First-principles data

In experiments on TlI (Pm-3m), the volume is 36.99 Å³/atom (diffraction). At the r2SCAN+rVV10 level, the thallium iodide TlI (I4/m) shows a volume of 43.8 Å³ per atom.
At the DFT (HSE06) level, rutile MnF2 (P42/mnm) (start: HSE06) shows a band gap of the HSE06 run from which G0W0 starts of 4.77 eV.
At the r2SCAN level, the strontium europium thorium phosphide SrEuTh2P4 (I-4m2) shows a calculated band gap of 0.00 eV.
According to LDA, an atomically thin sheet of YCI (C2/m) (layer number N = 1) has a cleavage energy of 0.13 J/m².
According to PBE+D3(BJ), the magnesium bismuth chloride Mg2BiCl (R3m) has an elastic constant C11 of 63.27 GPa, an elastic constant C12 of 37.12 GPa, an elastic constant C13 of 19.15 GPa, an elastic constant C33 of 31.30 GPa and an elastic constant C44 of 16.21 GPa.
According to PBE, Hf2Pd intermetallic (I4/mmm) has a density of states within about 0.2 eV of the Fermi level of 0.626 states/eV per atom and a mean Fermi velocity of 4.657 10⁵ m/s.
At the PBEsol level, the strontium magnesium arsenide SrMg2As2 (P-3m1) shows a volume of 24.6 Å³ per atom.
At the r2SCAN+U fit to orders, mean field level, Mg2NiFeO4 (Imma) (transition: Curie) shows a mean-field Curie temperature by the fit to orders of 100 K.
According to r2SCANh, ZnK3PH2 (Cm) has a volume of 24.0 Å³ per atom.
At the PBE level, chalcopyrite CuInSe2 (I-42d) (-1% uniaxial strain along [001]) shows an energy relative to the unstrained cell of 0.320 meV/atom.
According to PBE, LiZn2Al intermetallic (Fm-3m) has a density of 4.52 g/cm³, an energy above competing phases of 6 meV/atom, a cohesive energy of 1.95 eV/atom and a states at Fermi level of 0.25 per eV per atom.
At the r2SCAN, of the electrons alone, at long wavelengths level, ZnAgLaAsP (P3m1) shows a refractive index of 3.890 and a birefringence of 0.052.
At the r2SCAN level, the sodium platinum boride Na3Pt2B (P4/mbm) shows a density of 4.91 g/cm³, an energy above competing phases of 89 meV/atom, a cohesive energy of 3.73 eV/atom and a states at Fermi level of 0.31 per eV per atom.
According to r2SCAN, CaB2C2 (P4/mbm) has a density of 2.67 g/cm³, an energy above competing phases of 22 meV/atom and a states at Fermi level of 0.108 per eV per atom.
According to PBE, the (100) surface of fcc La (Fm-3m) has a surface energy of 0.71 J/m².
At the PBEsol level, the thallium selenide Tl5Se3 (R-3m) shows an energy of formation of -0.30 eV per atom.